{"compound": "Ge2As2Te5", "space_group": "P-3m1, no. 164", "method": "DFT-HSE06", "computed minimum vertical gap between the valence and conduction bands [eV]": 0.59, "computed SOC-corrected band gap [eV]": 0.35, "computed minimum direct band gap with spin-orbit coupling [eV]": 0.40}
{"compound": "Ti2ZnGe", "space_group": "I4/mmm, no. 139", "method": "DFT-r2SCAN", "calculated density [g/cc]": 6.400, "avg. NN distance r_NN [Å]": 2.774, "unit-cell edge length a [Å]": 3.940, "lattice parameter c [Å]": 7.813, "Ge-site bond length averaged over the 12 nearest neighbours [Å]": 2.778}
{"compound": "ScVFe2", "space_group": "P4/mmm, no. 123", "method": "DFT-r2SCAN", "Sc 3d PDOS at E_F (states/eV/Sc atom)": 0.46, "V 3d PDOS at E_F (states/eV/V atom)": 0.49, "Fe 3d PDOS at E_F (states/eV/Fe atom)": 0.87}
{"compound": "MnIrCoSn", "space_group": "F-43m, no. 216", "method": "DFT (LDA)", "density of states within about 0.2 eV of the Fermi energy [states/eV per atom]": 0.298, "average Fermi velocity [10⁵ m/s]": 5.598, "spin polarisation of the electronic states near the Fermi level [%]": 74.62, "maximum site-projected spin moment [μ_B]": 3.465}
{"compound": "Co2NiPd6", "space_group": "C2/m, no. 12", "method": "r2SCAN + spin-orbit coupling", "orbital moment μ_L of Co for b-axis magnetisation [μ_B]": 0.085, "orbital moment μ_L of Ni for b-axis magnetisation [μ_B]": 0.069}
{"compound": "solid hydrogen peroxide (HO)", "system": "P = 2 GPa", "method": "vdW-DF-cx", "average volume per atom [Å^3/atom]": 7, "experimental value": "HO (P41212) at ambient pressure: volume 8.24 Å³/atom (diffraction)"}
{"compound": "Ca2NCl", "space_group": "R-3m, no. 166", "method": "DFT-r2SCAN", "Frohlich constant for electrons": 1.96, "polaron binding energy E_pol (electron) [meV]": 108, "polaron-renormalized electron effective mass [m₀]": 0.90, "mean energy of the longitudinal polar phonons [meV]": 53}
{"compound": "ZrSi2-type HfGe2", "method": "DFT-r2SCAN", "temperature coefficient of resistance (TCR) at room temperature [% per K]": 0.36, "resistivity ρ at T = 77 K [μΩ·cm]": 4.0, "300 K resistivity of a 8 nm line along the most conductive of the three axes [μΩ·cm]": 38, "current-weighted electron mean free path at room temperature [nm]": 9.6, "τ_Drude (300 K) [fs]": 12, "Wiedemann–Franz estimate of κ_e at room temperature [W/mK]": 28}
{"compound": "CaB2O3F2", "space_group": "P31m, no. 157", "method": "DFT-PBEsol", "ε_s": 12}
{"compound": "TiO2-Nb2O5 glass (molar ratio 73.4:26.6)", "method": "r2SCAN+rVV10", "remark": "a learned potential made the glass", "mass density (ρ) [g/cc]": 4.119, "Young's modulus [GPa]": 94.417, "mean cation coordination number": 5.581, "mean bond distance [Å]": 1.945, "ΔE_form [eV/atom]": -3.079}
{"compound": "ZnAl2O4", "space_group": "Cmcm, no. 63", "method": "DFT-PBEsol", "⟨ε_∞⟩": 3.804, "long-wavelength index of refraction (isotropic average)": 1.950, "experimental value": "ZnAl2O4 (phase not stated): refractive index 1.805 (at 589 nm)"}
{"compound": "Pb3MgTa2O9", "space_group": "P-3m1", "method": "r2SCAN + spin-orbit coupling", "valence-band spin splitting [meV]": 0.00, "valence-band spin-splitting strength α_v [eV Å]": 0.00, "CB spin splitting [meV]": 0.00, "conduction-band spin-splitting coefficient α [eV Å]": 0.00}
{"compound": "Ti2Co3Ge", "space_group": "P63/mmc, no. 194", "method": "DFT-r2SCAN", "paramagnetic Curie–Weiss temperature [K]": 23}
{"compound": "LaZn", "space_group": "Cmcm, no. 63", "method": "DFT-r2SCAN", "ε_1 at 633 nm": -12, "imaginary part of the relative permittivity at 633 nm": 20}
{"compound": "Ba4CeS6", "space_group": "R-3c, no. 167", "method": "r2SCAN + spin-orbit coupling", "electronic band gap at the r2SCAN+SOC level [eV]": 1.41}
{"compound": "NaThON", "space_group": "R-3m, no. 166", "method": "DFT-HSE06", "computed minimum vertical gap between the valence and conduction bands [eV]": 3.26, "computed SOC-corrected band gap [eV]": 2.27, "computed minimum direct band gap with spin-orbit coupling [eV]": 3.20}
{"compound": "Sn2Se3", "space_group": "R-3m, no. 166", "method": "DFT-HSE06", "remark": "doubtful: it includes the strain energy of another functional's geometry", "formation energy [eV/atom]": -0.3}
{"compound": "rock-salt MgSe", "space_group": "Fm-3m", "system": "Cu on Mg's site", "method": "r2SCAN with HSE06 band edges", "remark": "further charges may be stable", "charge-state transition level (0/−) referenced to the VBM [eV]": 1.60, "charge-state transition level (0/−) under the CBM [eV]": 1.05}
{"compound": "MgLaIrGe2", "space_group": "I-4m2, no. 119", "method": "DFT-PBEsol", "density of states within about 0.2 eV of the Fermi energy [states/eV per atom]": 0.471, "arithmetic mean of the Voigt and Reuss shear moduli [GPa]": 59.53, "E_VRH [GPa]": 151.3, "C11 [GPa]": 165.6, "C12 [GPa]": 79.53, "C13 [GPa]": 78.39}
{"compound": "SrPt4Ge12", "space_group": "Im-3", "method": "PBEsol + spin-orbit coupling", "dimensionless electron–phonon coupling (EPC) strength λ": 0.83, "share of the total EPC constant due to the three lowest-frequency phonon branches [%]": 22, "critical temperature for superconductivity [K]": 4.8, "anisotropic superconducting transition temperature [K]": 4.9, "superconducting transition temperature from the McMillan formula [K]": 5.3, "critical temperature T_c estimated with the Allen–Dynes equation [K]": 5.5, "experimental value": "electron–phonon coupling constant 0.7 (polycrystal, by McMillan's formula, McMillan formula from Tc and calorimetric Debye temperature), superconducting temperature 5.1 K (filled skutterudite)"}
{"compound": "RbNa2AgO2", "space_group": "Pnnm, no. 58", "method": "DFT-HSE06", "computed minimum vertical gap between the valence and conduction bands [eV]": 3.27, "computed SOC-corrected band gap [eV]": 3.16}
{"compound": "PtS2", "space_group": "R-3m, no. 166", "system": "free holes", "method": "r2SCAN + spin-orbit coupling", "remark": "The undoped crystal's own electrons and holes change the coefficient by 10 μV/K or more up to 10¹⁹ per cm³ at 900 K, and the second set's often at heavier doping and lower temperature too. Those values, of which some even have their sign reversed, hang on the gap, and on giving electrons and holes the same relaxation time. r2SCAN usually makes a gap too narrow. HSE06 gives these bands a gap of 1.55 eV", "thermopower S with 1e+18 carriers/cm³ at 900 K [μV K⁻¹]": -104, "thermopower S with 1e+19 carriers/cm³ at 900 K [μV K⁻¹]": 512, "thermopower S with 1e+20 carriers/cm³ at 900 K [μV K⁻¹]": 370, "thermopower S with 1e+21 carriers/cm³ at 900 K [μV K⁻¹]": 173}
{"compound": "Sc6Sn2CO", "space_group": "Fm-3m, no. 225", "method": "DFT-r2SCAN", "Sc 3d PDOS at E_F (states/eV/Sc atom)": 0.73, "Sn 5s PDOS at E_F (states/eV/Sn atom)": 0.009, "Sn 5p PDOS at E_F (states/eV/Sn atom)": 0.12, "C 2p PDOS at E_F (states/eV/C atom)": 0.018, "O 2p PDOS at E_F (states/eV/O atom)": 0.052}
{"compound": "YIn3Sc4Te4", "space_group": "I4mm, no. 107", "method": "DFT (LDA)", "remark": "doubtful: it includes the strain energy of another functional's geometry", "formation energy referenced to the P4/nmm phases of YScTe and InScTe [meV/atom]": 50.66}